[PET-OMAD-S (machine-learned potential)] half-Heusler titanium cobalt antimonide: V/N = 16.4 A^3/atom
[PET-OMAD-S (machine-learned potential)] rock-salt strontium selenide [Fm-3m], +1.5% [001] uniaxial strain: V/N = 30.1 A^3/atom [experiment: unstrained SrSe (Fm-3m): volume 30.23 Å³/atom (diffraction)]